Calculated properties

With DFT (r2SCAN), we obtain for HfTiZrNi4Sb4 in I-4 an energy of formation of -0.7 eV/atom. Calculations on Al₂GaN₃ in Imm2, No. 44 (pressure: 5 GPa) with DFT (PBEsol) yield a lowest optical phonon at the zone centre (negative if imaginary) of 210.6 cm⁻¹, a mean electronic relative permittivity of 4.947 and a long-wavelength refractive index (mean over directions) of 2.224. Experimentally, Al2GaN3 (alloy, P63mc) has a refractive index of 2.211 (film, along c, prism coupling at 632.8 nm). With r2SCAN+U, we obtain for MnCuLiCl₄ in Imma, No. 74 a mean Bader basin volume (Li) of 3.6 Å³, a mean Bader basin volume (Cu) of 15.1 Å³, a mean Bader basin volume (Mn) of 11.3 Å³ and a mean Bader basin volume (Cl) of 27.4 Å³. With r2SCAN+U+rVV10 shifted to the HSE06 gap, we obtain for CoHgCs₂Cl₆ in Fm-3m, No. 225 a refractive index at long wavelengths of 1.94, an electronic permittivity of 3.77, a refractive index at 589 nm of 2.03, an onset of direct absorption at 1 per μm of 3.03 eV, a calculated onset above band gap of 1.13 eV and an onset of direct absorption at 10 per μm of 3.48 eV. With DFT (r2SCAN), we obtain for Zn₉Ni₄Zr₁₁ in Cmmm, No. 65 an energy of formation of -0.4 eV/atom. With revTPSS, we obtain for RuYRbH₆ in F-43m, No. 216 a volume of 11 Å³/atom. With DFT (r2SCAN), we obtain for InAg₄Mg in C2/m, No. 12 a field gradient Vzz (Mg) of -0.43 ×10²¹ V/m², a field gradient's asymmetry (Mg) of 0.72, a quadrupole coupling size (Mg) of 2.07 MHz, a highest NQR line (Mg) of 0.573 MHz, a field gradient Vzz (In) of 2.28 ×10²¹ V/m² and a field gradient's asymmetry (In) of 0.79. With hybrid DFT (HSE06), we obtain for Mg interstitial migration in BN in P6₃/mmc, No. 194 (hexagonal, q=+2) a migration barrier (within the (0 0 1) plane) of 0.84 eV. Calculations on Na3Ce2USe6 in C2/m with r2SCAN+rVV10 yield an electron density of states mass of 1.0 m_e, an effective density of conduction states at 300 K of 2.5e+19 per cm³, a distance to the next conduction band of its spin of 0.13 eV, a distance to the conduction bottom of the other spin of 0.31 eV, a hole mass of 12 m_e and a hole density of states mass of 12 m_e. With DFT (r2SCAN), we obtain for Ru₄WSc₃ in R-3m, No. 166 a bulk modulus of 192 GPa. With r2SCAN+rVV10, we obtain for NiAl(111)/RbSmO₂(0001) (remark: this method failed a lab check: work of separation) a work of separation of 0.38 J/m². With r2SCAN+U, we obtain for FeAlO₅P in P2₁/c, No. 14 a mean Bader charge (Fe) of 1.52 e, a mean Bader charge (Al) of 2.59 e, a mean Bader charge (P) of 3.91 e and a mean Bader charge (O) of -1.60 e. Calculations on PbCa₅S₆ in C2/m, No. 12 with DFT (r2SCAN) yield an energy above hull of 13 meV/atom, a cohesive energy of 4.73 eV/atom, a density of 3.49 g/cm³ and a formation energy with spin-orbit coupling of -2.126 eV/atom. Calculations on α-quartz GeO₂ (absolute temperature 300 K) with DFT (r2SCAN) yield a cubic forces at classical thermal displacements percent of harmonic of 15, a four phonon percent of heat carrying phonons scattering of 22 and a tunnelling percent of conductivity of 3. Calculations on Pt₇Ca₄Ge₆ in Im-3m, No. 229 with DFT (r2SCAN) yield a shear modulus of 63.5 GPa, a Young's modulus of 160 GPa, a Poisson ratio of 0.26, a density of 10.7 g/cm³, a hydrostatic bulk modulus of 113 GPa and a universal anisotropy index of 0.17. Calculations on Tl4SnS4 in P21/c with r2SCAN+rVV10 yield an elastic constant (C46) of 0.4 GPa. Calculations on CuAgYLa in P4mm, No. 99 with DFT (PBEsol) yield a lowest optical phonon at the zone centre (negative if imaginary) of 69.75 cm⁻¹. Calculations on bcc Nb with HSE06+D3 (remark: from a calculation that gave no moduli) yield an elastic constant C11 of 288 GPa, an elastic constant C12 of 153 GPa, an elastic constant C13 of 153 GPa and an elastic constant C33 of 288 GPa. Measurements on it find a C11 of 247 GPa (bcc) and a C12 of 134.7 GPa (bcc, single crystal). With DFT (r2SCAN), we obtain for MgRh3In2 in P4/mmm an elastic constant (C11) of 239 GPa, an elastic constant (C12) of 115 GPa, an elastic constant (C13) of 112 GPa, an elastic constant (C33) of 242 GPa, an elastic constant (C44) of 90.3 GPa and an elastic constant (C66) of 94.0 GPa. Calculations on Pt₃Pd₄Hf in Immm, No. 71 with DFT (r2SCAN) yield a permittivity at 633 nm (ε1) of -5.9 and a permittivity at 633 nm (ε2) of 32. With DFT (r2SCAN), we obtain for In₂Rh₄YLa in P-6m2, No. 187 an absorption of a small sphere in water (400 to 700 nm) of 17 μm²/μm³ and an absorption of a small sphere in water (700 to 1350 nm) of 4.9 μm²/μm³. Calculations on Pt₂RhMgB in P4/mmm, No. 123 with DFT (r2SCAN) yield a states at the Fermi level of 0.062 per eV per atom. Calculations on InBiSe2 in Cm with PET-OMAD-S (machine-learned potential) yield a volume of 27 Å³/atom. With DFT (r2SCAN), we obtain for Al₄InNa₃Rb₈F₂₄ in Pm-3m, No. 221 a density of 3.95 g/cm³, an energy above competing phases of 30 meV/atom and a cohesive energy of 4.54 eV/atom. Calculations on SnCdAsP in Cc, No. 9 (absolute temperature 600 K) with r2SCAN+rVV10 yield a cubic forces at classical thermal displacements percent of harmonic of 25, a four phonon percent of heat carrying phonons scattering of 28 and a tunnelling percent of conductivity of 2. Calculations on Ba₅Ge₂W₂O₁₅ in P-3m1, No. 164 (temperature: 300, mass of: Ge, mass: 178.5) with Boltzmann equation in PET-MAD, on a structure that the potential relaxed and DFT didn't, with Ge's mass set to 178.5 yield a share of the lattice thermal conductivity that is tunnelling between modes at 300 K by the Boltzmann equation in a learned potential, with one element's mass changed of 29.91 %, a share of the heat-carrying phonons' scattering that is by four-phonon collisions at 300 K by the Boltzmann equation in a learned potential, with one element's mass changed of 9.4 %, a free path beyond which half of the heat is carried at 300 K by the Boltzmann equation in a learned potential, with one element's mass changed of 8.2 nm, a lattice thermal conductivity along a at 300 K by the Boltzmann equation in a learned potential, with one element's mass changed of 2.57 W/(m K), a lattice thermal conductivity along b at 300 K by the Boltzmann equation in a learned potential, with one element's mass changed of 2.57 W/(m K) and a lattice thermal conductivity along c at 300 K by the Boltzmann equation in a learned potential, with one element's mass changed of 1.20 W/(m K). Calculations on the H-As pair (Hᵢ–As_{Si}) in 4H-SiC with DFT (r2SCAN) yield a binding energy (positive if they attract) (As_Si(+1) + H_i(+1) → As_Si–H_i(+2)) of -0.35 eV and a binding energy (positive if they attract) (As_Si(+1) + H_i(-1) → As_Si–H_i(0)) of 0.42 eV. With hybrid DFT (HSE06), we obtain for InAlAs2 in P3m1 (-3% biaxial strain in the (11-20) plane, other dimensions held) a calculated band gap of 1.7 eV. Calculations on MnMg₂F₆ in P-31m, No. 162 with r2SCAN+U yield a highest phonon frequency of 585 cm-1, a highest longitudinal phonon frequency at gamma of 585 cm-1, a mean phonon frequency of 302 cm-1, a Debye temperature of the mean phonon frequency of 579 K, a widest phonon gap of 0 cm-1 and a zero point energy of 56.1 meV/atom. Calculations on a La dopant on a Ca site (La_{Ca}) in V₂Ca₂O₇ in C2/m, No. 12 with r2SCAN with HSE06 band edges (remark: further charges may be stable) yield a unpaired electrons (charge +1) of 0.00 and a unpaired electrons (charge 0) of 1. Calculations on RuNiF₅ in C2/c, No. 15 with r2SCAN+U yield a mean field temperature of 67 K, a Curie Weiss temperature of -44 K, a magnon bandwidth of 32 meV, a fastest magnon speed of 5.7 km/s and a slowest magnon speed of 0.62 km/s. Calculations on MoVKO₆ in Cc, No. 9 with DFT (r2SCAN) yield a volume of 15 Å³/atom.